Calculations on zinc-blende InP (F-43m) (+1.5% biaxial strain in the (001) plane, other dimensions held) with RPBE (remark: doubtful: the gap is so narrow that the bands may be inverted) yield an electron effective mass of 0.02 m_e. Experiment gives unstrained InP (cubic, F-43m) an electron mass of 0.08 m_e. With r²SCAN, we obtain for NaBiTe₂O₆ (R3) a density ρ of 5.28 g/cc and a cohesion energy of 3.74 eV atom⁻¹. With GGA-PBEsol, we obtain for copper(II) pyrovanadate (C2/m) a computed bandgap energy of 0.46 eV. Experiment gives Cu2V2O7 (C2/c) a band gap of 2.22 eV (powder, diffuse reflectance). Calculations on AlScY₂O₆ (P6̄m2) with MS2 yield a computed bandgap energy of 3.55 eV. Calculations on GaP containing 10^17.24 Zn atoms/cm³, grown at 710 °C and anion richness 0.5 (0 = anion-poor, 1 = anion-rich) with HSE (33% exact exchange) defect energies in mass action yield a log₁₀ of the hole density in cm⁻³ of 17.20 and a dopant supersaturation of -0.568 eV. Calculations on Ca3IrPt2Cd3 (P-62m) with r²SCAN yield a density ρ of 8.79 g/cc, a decomposition energy (negative if stable) of 52 meV/atom, a cohesion energy of 3.73 eV atom⁻¹ and a DOS(EF) of 0.27 per eV per atom. Calculations on Li5Cu2Ge2 (P-3m1) with GGA-PBE yield a cell volume per atom of 13.9 Å3/atom. Calculations on Na2PbO2 (I4/mmm) with TPSS yield a density of states within about 0.2 eV of the Fermi energy of 0.325 states/eV per atom. With r²SCAN, we obtain for ScZrS2 (P63/mmc) (no spin) a cell volume per atom of 17.9 Å3/atom. With GGA-PBEsol, we obtain for Sn(Sb) in PtSrSb (P6̄m2) (12.5% Sn-doped, at a (0001) biaxial strain of +0.75% (ordered structure's axes)) a lattice constant a of 4.545 Å, a cell length c of 4.423 Å, an average of the 3 shortest interatomic distances from the doping site of 2.621 Å and a per-atom volume change ΔV/V0 of 0.637 %. Calculations on Mo₂TaTi(010) surface (Imm2) (6.7 Å thick) with GGA-PBEsol yield a surface energy γ of 2.81 J/m². With r2SCAN+rVV10, we obtain for indium monochloride (P4/nmm) a largest principal effective mass of holes of 1.46 m_e, an energy separation to the next band at the valence band maximum of 0.61 eV, a minimum CB to CB+1 separation ΔE_min around the CBM of 0.43 eV, a minimum VB1–VB2 splitting over states near the VBM of 0.39 eV and an avg. intralayer hole eff. mass of 0.66 m_e.